Computed values

crystal, symmetry, system, theory, electronic specific heat coefficient [mJ/(mol K²)], experiment
HfS8Ti2V, P3m1, -, PBEsol+DMFT, 28.43, -
Cu3Ti2, I4/mmm, -, PBEsol+DMFT, 19.720, -
CaCoNiGe2, I-4m2, -1% biaxial strain in the (001) plane, PBEsol+DMFT, 14.210, -
Pd7Sn, Fm-3m, -, PBEsol+DMFT, 17.064, -
NiPd9Sn2, P4/mmm, -, PBEsol+DMFT, 28.55, -
Co2NbSc, P4/mmm, -, PBEsol+DMFT, 17.772, -
Co2PtW (1 0 0) surface, I-4m2, film thickness 5.5 Å, PBEsol+DMFT, 69.76, -
CaPPd2Si, I4mm, -, PBEsol+DMFT, 4.490, -
GaHgVZn, Pmma, -, PBEsol+DMFT, 9.472, -
AgCoRu2, P4/mmm, -, PBEsol+DMFT, 27.916, -
Co2Ni3Ag, P4/mmm, -, PBEsol+DMFT, 154.32, -
As3Mo2, C2/m, -, PBEsol+DMFT, 5.270, -
MnP-type PdGe, Pnma, -, PBEsol+DMFT, 1.082, -
Al3Hf2Rh, R-3m, -, PBEsol+DMFT, 11.694, -
NbSi2, Cmcm, under biaxial strain of -1.2% in the (001) plane, PBEsol+DMFT, 3.165, unstrained NbSi2 (P6222): Sommerfeld coefficient = 3.45 mJ/(mol K²) (low-temperature specific heat)
A15-type GeV3, -, -1.2% [110] uniaxial strain, PBEsol+DMFT, 22.436, "GeV3 (Pm-3n): Sommerfeld coefficient = 32.32 mJ/(mol K²) (by relaxation calorimetry, on a polycrystal)"
AsLa2Ni, Pnma, -, PBEsol+DMFT, 7.068, -
GeTaV, I4/mmm, -, PBEsol+DMFT, 4.188, -
WRh, Amm2, on the lattice of CrRh, PBEsol+DMFT, 4.364, -
LaPRh, P63/mmc, -, PBEsol+DMFT, 5.571, -
CoIr2Ni, C2/m, -, PBEsol+DMFT, 33.472, -
V3Fe4, I4/mmm, +1% biaxial strain in the (001) plane, PBEsol+DMFT, 114.03, -
CoSe2Ta, P21/c, under 6 GPa, PBEsol+DMFT, 8.716, -
CoGe4Ir, P4/mmm, -, PBEsol+DMFT, 6.018, -
Co2Ga2La, I4/mmm, -, PBEsol+DMFT, 7.645, -
AgAuTi, I4mm, -, PBEsol+DMFT, 8.409, -
NiPdReSe6, P312, -, PBEsol+DMFT, 19.224, -
ThCr2Si2-type Co2LaSi2, -, -, PBEsol+DMFT, 9.545, -
Ge2IrMo2, P4/mbm, -, PBEsol+DMFT, 17.010, -
Hf2SnV2Se10, P-3m1, -, PBEsol+DMFT, 86.51, -
NbPt2Se3Te3, Cm, -, PBEsol+DMFT, 16.308, -
Rh2SnY, I4/mmm, -, PBEsol+DMFT, 3.820, -